Simulation summary

[r²SCAN] Sn4O(PO4)2 (P-1, triclinic): cell volume per atom = 18.0 Å³/atom
[r²SCAN] CaPt2AuO6 (Cmmm): DOS(EF) = 0.23 per eV per atom
[r2SCAN+rVV10] Nb4AlC3(0001) with a SrMg(110) overlayer: separation work = 2.13 J/m², closest atomic contact across the interface = 2.91 Å, interfacial contact potential = -1.64 eV
[MACE-MPA-0 (machine-learned potential)] TiPt2 (I41/amd, tetragonal): elastic tensor component C44 = 105.2 GPa, Poisson's ratio (Voigt–Reuss–Hill average) = 0.322, vL (polycrystal) = 4.763 km/s, polycrystalline shear wave velocity = 2.442 km/s, Debye temperature from elastic constants = 326.9 K
[r²SCAN] CrRh6Cu (P4/mmm, tetragonal): enthalpy of formation = -0.05 eV atom⁻¹
[r²SCAN] Y3Mn2Ga9 (Immm, orthorhombic): Vzz(Mn) = 2.04 ×10²¹ V/m², EFG asymmetry parameter η at the Mn site = 0.90, size of the Mn NMR quadrupolar coupling CQ = 16.3 MHz, Mn NQR frequency ν_NQR (highest line) = 4.38 MHz
[r²SCAN] Al2CO (I-42d, tetragonal): bulk modulus divided by modulus of rigidity = 1.87, speed of sound (longitudinal) = 9.68 km/s, transverse sound velocity = 5.40 km/s, mean sound speed = 6.02 km/s, Debye temperature θD = 801 K, lower limit of lattice thermal conductivity = 2.3 W/m-K
[r2SCAN with HSE06 band edges] LiSi2N3 (Cmc21, orthorhombic), silicon vacancy (VSi): ZPL (e⁻ capture at q = -3) = 2.43 eV, relaxation energy E_rel (electron capture, initial charge -3) = 0.81 eV, average phonon energy for electron capture in charge state -3 = 92 meV, lower-bound estimate of the Huang–Rhys parameter S for electron trapping in charge state -3 = 8.8, classical barrier height Eb for radiationless electron capture at defect charge -3 = 0.81 eV, free-to-bound emission peak (radiative electron capture, initial q = -3) = 1.62 eV
[r²SCAN] La4Ge2Bi (I-42d, tetragonal), (112)-oriented surface: surface energy = 0.89 J/m²
[r²SCAN] BaAg4Sb2 (P42/mnm, tetragonal): mean Bader atomic volume of barium = 26.6 Å³, mean Bader atomic volume of silver = 21.0 Å³, mean Bader atomic volume of antimony = 29.8 Å³
[r²SCAN] La2PdAl3 (P63/mmc, hexagonal): Vzz(La) = 16.9 ×10²¹ V/m², EFG asymmetry parameter η at the La site = 0.00, size of the La NMR quadrupolar coupling CQ = 84.1 MHz, La NQR frequency ν_NQR (highest line) = 18.0 MHz, Vzz(Pd) = -0.91 ×10²¹ V/m², EFG asymmetry parameter η at the Pd site = 0.00
[r²SCAN] La2Be2O5 (C2/c, monoclinic), at 600 K: median free path of the heat carriers = 0.89 nm, median group velocity vg of the heat carriers = 2.2 km/s, thermal-conductivity-weighted median phonon lifetime = 0.49 ps
[r2SCAN+rVV10] Ge3As2Te6 (R3m, rhombohedral): density = 6.21 g/cc; vs measured: Ge3As2Te6 (trigonal, R-3m): density 6.29 g/cm³ (X-ray density)
[GGA-PBEsol] Mg3ZnO4 (Cmmm, orthorhombic), on the lattice of Mg3MnO4: Hill shear modulus = 95.78 GPa, Hill-averaged Young's modulus = 236.0 GPa, Poisson's ratio (Voigt–Reuss–Hill average) = 0.232, vL (polycrystal) = 7.962 km/s, polycrystalline shear wave velocity = 4.702 km/s, Debye temperature from elastic constants = 727.4 K
[r²SCAN] Ca2Ni4InSn3 (P-4m2, tetragonal): real relative permittivity (n² − k²) at 633 nm = -6.8, absorptive part ε2 of the complex permittivity for 633 nm light = 14
[r2SCAN+rVV10] P63/mmc C(0001) on P63/mmc Cr2AlC(0001): separation work = 1.61 J/m², closest atomic contact across the interface = 2.18 Å, interfacial contact potential = -0.46 eV
[r²SCAN] LiSr3RuO6 (R-3c, rhombohedral): VB1–VB2 splitting in the spin channel of the VBM = 0.00 eV
[r²SCAN] Ta4VRu3 (Pmmm): reflectance at 450 nm = 56 %, reflectance at 550 nm = 57 %, reflectance at 633 nm = 58 %, reflectance at 650 nm = 58 %
[r2SCAN with HSE06 band edges] tetragonal Sr2MgMoO6, antisite molybdenum on the magnesium sublattice (MoMg), in the growth that favours it most (remark: further charges may be stable): defect formation energy ΔHD,q (q = +4, EF = EV) = -12.69 eV, defect formation energy ΔHD,q (q = +3, EF = EV) = -9.69 eV, defect formation energy ΔHD,q (q = +2, EF = EV) = -6.27 eV, defect formation energy ΔHD,q (q = +1, EF = EV) = -3.17 eV
[r2SCAN with HSE06's shift] amorphous Sn71Si29 oxide (remark: a learned potential made the glass): refractive index at 633 nm = 1.881
[RPA@r2SCAN] Nb2Co3Ru (R-3m, rhombohedral) (remark: doubtful: it includes the strain energy of another functional's geometry): enthalpy of formation = -0.10 eV atom⁻¹
[r²SCAN] Ta3Nb3Te8 (P-6, hexagonal): resistivity × mean free path (ρλ) = 43.6 10⁻¹⁶ Ω m², resistivity times electron mean free path along the axis where the product is smallest = 15.8 10⁻¹⁶ Ω m², product of bulk resistivity and mean free path along the least favourable axis = 359.9 10⁻¹⁶ Ω m², spin polarization P of the electric current (P < 0 for minority spin) = 0.00 %
[r2SCAN+D3(BJ)] RbLiHgTe (F-43m, cubic): hole effective mass (harmonic mean over directions) = 0.576 m_0
[r2SCAN+rVV10] AlB2-type CrB2 (P6/mmm): cell volume per atom = 7.8 Å³/atom; vs measured: volume 7.82 Å³/atom (diffraction)
[HSE] V3SbO9 (Cc): calculated electronic band gap = 3.00 eV
[r2SCAN+rVV10] bismuth oxytelluride (101) with an Ag2ZnSiS4(010) overlayer: separation work = 0.53 J/m², closest atomic contact across the interface = 2.52 Å, dipole-induced potential shift at the interface = 1.52 eV
[r2SCAN+U+rVV10] Rb3PbCr2Cl9 (C2): μ_0M_s = 0.22 T
[PBEsol+DMFT] Tl2NiSnTe4 (I-42m): maximum long-time d-shell magnetic moment in the paramagnetic phase = 0.718 Bohr magnetons, max. instantaneous d moment = 1.058 Bohr magnetons, mass enhancement m*/m = 1.566
[HSE] Ba4Mg3Zn (P4/mmm, tetragonal): elastic tensor component C33 = 27.96 GPa, elastic tensor component C44 = 17.22 GPa, Poisson's ratio (Voigt–Reuss–Hill average) = 0.198, vL (polycrystal) = 3.096 km/s, polycrystalline shear wave velocity = 1.900 km/s, Debye temperature from elastic constants = 182.1 K
[r2SCAN+rVV10] Rb3P (P63/mmc): conduction-band effective mass parallel to the ab plane = 0.20 m_0, electron effective mass along c = 0.14 m_0
[r2SCAN with HSE06 band edges] Ge, molybdenum interstitial (Mo_{i}): ZPL (e⁻ capture at q = +1) = 0.42 eV, relaxation energy E_rel (electron capture, initial charge +1) = 0.08 eV, average phonon energy for electron capture in charge state +1 = 21 meV, lower-bound estimate of the Huang–Rhys parameter S for electron trapping in charge state +1 = 3.8, classical barrier height Eb for radiationless electron capture at defect charge +1 = 0.34 eV, free-to-bound emission peak (radiative electron capture, initial q = +1) = 0.33 eV
[r²SCAN] MgCo6Zn6 (Immm, orthorhombic): enthalpy of formation = -0.03 eV atom⁻¹